First-principles data

According to DFT (LDA), NaAlS2 (P-4m2) (remark: doubtful) has a harmonic average of the effective mass of holes over crystal directions of 1.242 m0.
At the r²SCAN+U level, Li4CrReO6 (C2, #5) shows an energy above the convex hull of 42 meV atom⁻¹, a crystal density of 5.63 g cm⁻³ and a formation energy E_f calculated with spin–orbit coupling (SOC) of -2.180 eV atom⁻¹.
According to r²SCAN+rVV10, GdO(IO3) (Pca21, #29) has a magnitude of the spin contribution to the gadolinium magnetic moment in the presence of SOC of 6.81 Bohr magnetons.
At the SevenNet-l3i5 (machine-learned potential) level, NaAlSiTe4 (I-4) shows an elastic stiffness constant C44 of 5.62 GPa, a Voigt-Reuss-Hill Poisson ratio ν_VRH of 0.381, a vL (polycrystal) of 2.411 km/s, an aggregate shear-wave velocity VS of 1.058 km/s and a Debye temperature (elastic) of 108.2 K.
At the r²SCAN + spin-orbit coupling level, VNi5Pt6 (Cmmm, #65) shows a V orbital magnetic moment (spin quantization axis along c) of -0.006 Bohr magnetons.
At the DFT (r2SCAN) level, LiTa2NbO8 (Cmmm, #65) shows a magnetization M of 0.00 μB per atom.
According to hybrid DFT (HSE06), GaAlO3 (R-3, #148) has a theoretical smallest direct gap of 6.17 eV. Measurements on GaAlO3 (alloy, R-3c) find a band gap of 6.45 eV (film, XPS energy-loss onset).
At the DFT (r2SCAN) level, HfCo4Al8 (I4/mmm, #139) shows a B0 of 158 GPa.